Within DFT (r2SCAN), VH2 in I4/mmm is found to have an elastic stiffness C11 of 257 GPa, an elastic stiffness C12 of 70.7 GPa, an elastic stiffness C13 of 54.0 GPa, an elastic stiffness C33 of 243 GPa, an elastic stiffness C44 of 46.0 GPa and an elastic stiffness C66 of 56.1 GPa.

Within r2SCAN+rVV10 with HSE06 band edges, an antimony-on-tin substitution in Zr<sub>3</sub>Sn<sub>2</sub>Se<sub>8</sub> in C2/m, #12 is found to have an unpaired electron count at charge +1 of 0.00 and an unpaired electron count at charge 0 of 1.

Within hybrid DFT (HSE06), an antimony self-interstitial in aluminium antimonide in F-43m, #216 is found to have a zero-phonon line energy E<sub>ZPL</sub> for capture of a hole by the defect with charge -1 of 0.91 eV, an E<sub>rel</sub> (h⁺ capture at q = -1) of 0.14 eV, a mean phonon energy E<sub>ph</sub> for capture of a hole by the -1 charge state of 32 meV, a Huang–Rhys factor (lower bound) for hole capture in the -1 charge state of 4.4, a classical barrier for nonradiative hole capture in charge state -1 of 1.06 eV and a photoluminescence peak energy for radiative recombination of a valence-band hole with the defect in charge state -1 of 0.77 eV.

Within hybrid DFT (HSE06), a zinc-on-gallium substitution in GaBAs<sub>2</sub> in P3m1, #156 (1 in 9) is found to have a theoretical electronic gap between occupied and empty levels of 0.000 eV.

NiPd2Pt in P4mm was studied in DFT (r2SCAN), where its lightness (L*) equals 87, its colour parameter a* equals 1, its b* value equals 6 and its colour coordinate C* (CIELAB) equals 6.

Ba<sub>3</sub>SnP<sub>3</sub> in P2<sub>1</sub>/c, #14 was studied in r2SCAN+rVV10, where its Ba root mean square displacement (1D RMSD) at 0 K equals 0.044 Å, its Sn root mean square displacement (1D RMSD) at 0 K equals 0.038 Å and its P root mean square displacement (1D RMSD) at 0 K equals 0.058 Å.

Within DFT (r2SCAN), Mn<sub>2</sub>Al<sub>3</sub> in P4<sub>1</sub>32, #213 (at 600 K) (remark: metallic, and in good metals electrons carry most of the heat; the lattice part leaves out scattering by electrons, so may be too high) is found to have a lattice thermal conductivity κ<sub>L</sub> of 2.7 W/m·K, a lattice thermal conductivity κ<sub>pure</sub> of isotopically pure material of 2.7 W/m·K, a lattice thermal conductivity at a crystallite size of 100 nm of 2.4 W/m·K, a phononic thermal diffusivity of 0.95 mm²/s, a constant-volume volumetric heat capacity ρc_v of 2.88 MJ/(m³ K) and an anharmonic linewidth/frequency (heat-capacity-weighted, %) of 2.4.

Within MACE-MPA-0 (machine-learned potential), LaLuCu<sub>2</sub>O<sub>2</sub>Se<sub>2</sub> in P4mm, #99 is found to have an E<sub>f</sub> of -2.0 eV per atom.

Sm3AgSiS7 in P63 (at 300 K) was studied in DFT (r2SCAN), where its cubic anharmonicity of the forces at classical thermal amplitudes as a percentage of the harmonic term equals 17, its percentage of the inverse lifetime of heat-carrying phonons due to four-phonon collisions equals 6 and its Wigner coherence term as a percentage of total κ<sub>L</sub> equals 10.

Within DFT-PBEsol, Au<sub>2</sub>PdIn in I4/mmm, #139 is found to have a compression modulus of 152 GPa.

Ni4CoGeO8 in F-43m was studied in hybrid DFT (HSE06), where its theoretical band gap equals 1.5 eV.

SrLaCuTe<sub>2</sub>Se in Cmcm, #63 was studied in r2SCAN+rVV10 (remark: without LO-TO splitting), where its top zone-centre optical mode equals 177 cm-1.

Within DFT (r2SCAN), LaNiAl<sub>2</sub> in Cmcm, #63 is found to have an unscreened free-carrier plasma energy ħω_p of 3.69 eV, a lowest of the three principal unscreened plasma energies of 3.35 eV, a lowest plasmon excitation energy of 13.49 eV, a negative of the ratio of the real to the imaginary part of the permittivity at 633 nm of 0.13, an absorptance averaged over the solar spectrum in the opaque limit of 43 % and a visible light transmission (VLT) through a 10 nm film of 26 %.

Cd substituting for Ti in ε-Ti2N in P42/mnm (1 in 16) was studied in DFT-PBEsol, where its substitution energy E<sub>sub</sub> equals 4.0 eV.

nevskite (BiSe) in P-3m1 (+4.5% shear strain between [11-20] and [0001]) was studied in rVV10, where its ΔE vs. the undeformed cell equals 4.769 meV atom⁻¹ and its shear stress equals 1.072 GPa.

The 119Sn Mössbauer spectrum of Ag<sub>2</sub>SnTe<sub>2</sub>Se in Cmc2<sub>1</sub>, #36 was studied in r2SCAN+rVV10, where its isomer shift at Sn nuclei (CaSnO<sub>3</sub> or SnO<sub>2</sub> standard) equals 1.95 mm/s, its Mössbauer quadrupole splitting of tin equals 1.10 mm/s, its principal EFG component V<sub>zz</sub> at the Sn site equals -12.6 ×10²¹ V/m² and its electric field gradient asymmetry η at the tin nucleus equals 0.57.

PdPtB in Fdd2, #43 was studied in DFT (r2SCAN), where its modulus of the boron nuclear quadrupole coupling e²Qq/h equals 0.477 MHz and its maximum boron nuclear quadrupole resonance (NQR) frequency equals 0.263 MHz.

Within DFT (r2SCAN), DyRu2Zn20 in Fd-3m is found to have an elastic stiffness C11 of 181 GPa, an elastic stiffness C12 of 69.7 GPa and an elastic stiffness C44 of 65.3 GPa.

LuPt<sub>2</sub>Cu<sub>3</sub> in R3m, #160 was studied in DFT (r2SCAN), where its avg. Im ε<sub>inter</sub> for λ from 800 to 2500 nm equals 47.

Within r2SCAN+rVV10, C<sub>10</sub>H<sub>6</sub>O<sub>6</sub> in C2/c, #15 is found to have a volume per atom of 10 Å³ per atom. In experiments on C10H6O6 (C2/c), the volume is 10.47 Å³/atom (296 K, diffraction).

Within DFT (LDA), Magnéli phase tetravanadium heptoxide is found to have a longitudinal velocity of sound of 8.41 km s⁻¹, a transverse elastic wave velocity of 4.45 km s⁻¹ and a T<sub>Debye</sub> of 702 K. Experiment gives it a Debye temperature of 729 K.

MgAl<sub>2</sub>Te<sub>4</sub> in I-4, #82 was studied in r2SCAN+rVV10 shifted to the HSE06 gap, where its refractive index for 589 nm light polarised normal to the c axis equals 2.73 and its refractive index along the c axis at 589 nm equals 2.76.

Sr3RhAg2 in Pnma was studied in DFT (r2SCAN), where its occupation n_4d per Rh atom equals 9.0, its centroid of the occupied Rh 4d PDOS (E<sub>F</sub> = 0) equals -1.50 eV, its occupation n_4d per Ag atom equals 9.9 and its centroid of the occupied Ag 4d PDOS (E<sub>F</sub> = 0) equals -4.91 eV.

Within hybrid DFT (HSE06), CuFeRhO4 in C2221 is found to have a theoretical band gap of 1.9 eV.